When Tm(SO4)(OH) (P21/c) is calculated with r2SCAN meta-GGA, the volume is 10.7 Å3/atom. In experiments on Tm(SO4)(OH) (P21/c), the volume is 10.72 Å³/atom (100 K, diffraction).
When Mg4Sc4ZnCu (Cmmm) is calculated with HSE06 hybrid DFT, the volume is 21.2 Å3/atom.
When AlBNP (Pmm2) is calculated with r2SCAN meta-GGA, the volume is 11.2 Å3/atom.
When Sr2PdO4 (Pbam) is calculated with r2SCAN shifted to the HSE06 gap, the a-axis refractive index at 589 nm is 2.42, the b-axis refractive index at 589 nm is 2.34 and the refractive index n in the crystallographic c direction at λ = 589 nm is 2.67.
We ran r2SCAN+U on AcPaMo2O8 (I-4) and found that its effective mass of holes in the a–b plane is 5.3 m_0 and its hole effective mass along the c axis is 5.8 m_0.
We ran HSE06 hybrid DFT on LaCl3 (P63/mmc) and found that its crystallographic density Dx is 4.167 g/cm^3, its mean nearest-neighbour distance is 2.903 Å, its unit cell dimension a is 5.046 Å, its c is 8.864 Å and its mean first-shell distance at the Cl site is 3.201 Å. As measured, LaCl3 (P63/m) has a density of 3.86 g/cm³ (single crystal).
We ran r2SCAN meta-GGA on GdY15O24 (C2) and found that its average Bader charge of Gd is 2.12 e, its average Bader charge of Y is 2.21 e and its average Bader charge of O is -1.47 e.
We ran r2SCAN meta-GGA on ZrCuGa (P63/mmc) and found that its 11 component of the elastic stiffness tensor in Voigt notation is 248 GPa, its 12 component of the elastic stiffness tensor in Voigt notation is 81.6 GPa, its 13 component of the elastic stiffness tensor in Voigt notation is 94.7 GPa, its 33 component of the elastic stiffness tensor in Voigt notation is 164 GPa and its 44 component of the elastic stiffness tensor in Voigt notation is 82.9 GPa.
When orthorhombic La3TaO7(100)/cubic Bi4Ge3O12(100) is calculated with r2SCAN+rVV10, the work per unit area to separate the interface into two free surfaces is 1.24 J/m^2, the shortest nearest-neighbour distance across the interface is 1.70 Å and the dipole-induced potential shift at the interface is -2.52 eV.
When Zr3TaTc4C4 (Pma2) is calculated with a learned potential, on a structure that the potential relaxed and DFT didn't, the volume after relaxation with a machine-learning interatomic potential instead of DFT is 13.12 Å3/atom, the energy of formation ΔEf from a machine-learned interatomic potential at the geometry optimized with that potential rather than DFT is -0.563 eV per atom and the ML-potential decomposition energy (negative if stable, structure relaxed by the potential and not by DFT) is 102 meV/atom.
We ran r2SCAN+rVV10 on CsErSiS4 (P212121) and found that its single-axis rms displacement u_rms (Cs, 0 K) is 0.051 Å, its single-axis rms displacement u_rms (Er, 0 K) is 0.036 Å, its single-axis rms displacement u_rms (Si, 0 K) is 0.048 Å and its single-axis rms displacement u_rms (S, 0 K) is 0.054 Å.
We ran r2SCAN with HSE06 band edges on the Li(Zn) defect in LiZn(CO3)(OH) (Pmn21) (remark: further charges may be stable) and found that its (0/-1) CTL above the VBM is 2.16 eV and its (0/-1) CTL below the CBM is 3.77 eV.
We ran r2SCAN meta-GGA on MgInGa2 (P4/mmm) and found that its volume is 20.1 Å3/atom.
When CaHg2ZnS4 (P3m1) is calculated with CAM-B3LYP, the calculated Eg is 3.93 eV.
When Zr4MoC5 (R-3m) is calculated with r2SCAN meta-GGA, the crystallographic density Dx is 6.96 g/cm^3, the energy relative to competing phases is 53 meV/atom, the cohesive energy of the solid is 7.43 eV per atom and the density of states at the Fermi level is 0.24 per eV per atom.
When BiCd2O2(PO4) (Cmc21) is calculated with r2SCAN with spin–orbit coupling, the hole-band spin splitting is 7 meV, the valence-band spin-splitting coefficient α is 0.14 eV Å and the conduction-band spin splitting is 69 meV.
We ran r2SCAN with HSE06's shift on a-As19Sb33Te48 (remark: a learned potential made the glass) and found that its refractive index at a wavelength of 1550 nm is 5.040.
We ran r2SCAN+rVV10 on Sr3AlAs3 (Cmce) (600 K) and found that its 50% thermal conductivity accumulation frequency is 35 cm-1 and its 90% thermal conductivity accumulation frequency is 99 cm-1.
We ran r2SCAN meta-GGA on Sr6GaN5 (P63/mcm) and found that its energy above hull (E_hull) is 0.0 meV/atom, its cohesive energy of the solid is 3.89 eV per atom and its crystallographic density Dx is 4.41 g/cm^3.
When the 121Sb Mössbauer spectrum of HfZr2Sn4Sb2 (C2) is calculated with r2SCAN meta-GGA, the δIS (Sb, rel. to InSb) is -0.14 mm/s, the Sb quadrupole coupling constant is 6.40 mm/s, the electric field gradient Vzz at Sb is 14.6 ×10²¹ V/m² and the electric field gradient asymmetry η at the antimony nucleus is 0.99.
We ran r2SCAN with HSE06 band edges on the Be(Al) defect in aluminum trifluoride (Cmcm) (Wyckoff 4a (0, 0, 0), at the chemical potential limit that most favors the defect) (remark: further charges may be stable) and found that its E_form at the VBM (q = 0) is 1.46 eV and its E_form at the VBM (q = -1) is 5.27 eV.
We ran r2SCAN meta-GGA on Gd3MnAlS7 (P63) and found that its formation energy from the elements is -1.94 eV per atom.
We ran r2SCAN meta-GGA on ZrNi3Zn9 (C2/m) and found that its Drude plasma energy ħΩ_p is 3.63 eV, its √⟨v_F²⟩ is 4.34 ×10⁵ m/s, its electrical resistivity times electron MFP is 17.3 ×10⁻¹⁶ Ω m², its plasma frequency along the direction where it is lowest is 3.46 eV, its maximum Drude plasma frequency is 3.95 eV and its product of resistivity and electron mean free path along the most favourable axis is 15.1 ×10⁻¹⁶ Ω m².
We ran r2SCAN meta-GGA on PbCuP2O7 (P21/c) and found that its effective mass of holes in the a direction is 3.2 m_0.
When Ba2AgReN4 (P21/m) is calculated with r2SCAN meta-GGA, the formation energy from the elements is -0.69 eV per atom.
We ran r2SCAN+U on AgMnO3 (P-1) and found that its formation energy from the elements is -1.15 eV per atom.
When europium(II) thiosilicate (P21/m) is calculated with r2SCAN meta-GGA, the bulk/shear modulus ratio is 2.17, the longitudinal elastic wave velocity (vl) is 3.73 km s⁻¹, the speed of sound (transverse waves) is 1.99 km s⁻¹, the average speed of sound is 2.22 km s⁻¹, the ΘD is 231 K and the minimum lattice thermal conductivity is 0.52 W/m·K.
When trisilicon tetranitride (P2/m) (temperature: 300) is calculated with r2SCAN meta-GGA, the highest principal lattice thermal conductivity (LTC) at 300 K from an r2SCAN phonon BTE calculation is 273.82 W/m·K, the isotopically pure average lattice thermal conductivity at 300 K (r2SCAN, BTE) is 178.86 W/m·K, the four-phonon contribution to the total scattering rate of heat-carrying phonons at 300 K (BTE, r2SCAN) is 2.1 %, the Λ50 at 300 K (phonon BTE, r2SCAN) is 259.6 nm, the lattice thermal conductivity along the a axis at 300 K from the Boltzmann transport equation with r2SCAN is 132.96 W/m·K and the κ_lat,b (300 K, BTE, r2SCAN) is 273.82 W/m·K. In the lab, Si3N4 (P63/m) shows a thermal conductivity of 69 W/(m K) (in the basal plane, 300 K).
We ran HSE06 hybrid DFT on K2CrPuS4 (P2/m) and found that its calculated Eg is 0.82 eV.
We ran r2SCAN meta-GGA on Sc3Rh2PdGa3 (P-62m) and found that its CIELAB lightness is 77, its a* (CIELAB colour) is -2, its colour coordinate b* is 1 and its C* value in CIELAB color space is 2.
When crystalline Ti3Pt deposited on a-Al2O3, interfacial oxygen 4.5 nm⁻² is calculated with r2SCAN meta-GGA (remark: a learned potential made the glass), the work function of the metal surface exposed by separating the interface is 3.916 eV and the rigid work of separation is 3.037 J/m^2.
When a-In12Se88 is calculated with r2SCAN+rVV10 (remark: a learned potential made the glass; this method failed its lab check; its conductivities tend to be low), the Allen-Feldman thermal conductivity at 100 K is 0.125 W/m·K, the Allen-Feldman thermal conductivity at 150 K is 0.131 W/m·K, the Allen-Feldman thermal conductivity at 200 K is 0.133 W/m·K, the Allen-Feldman thermal conductivity at 250 K is 0.134 W/m·K, the Allen-Feldman thermal conductivity at 400 K is 0.135 W/m·K and the Allen-Feldman thermal conductivity at 500 K is 0.136 W/m·K.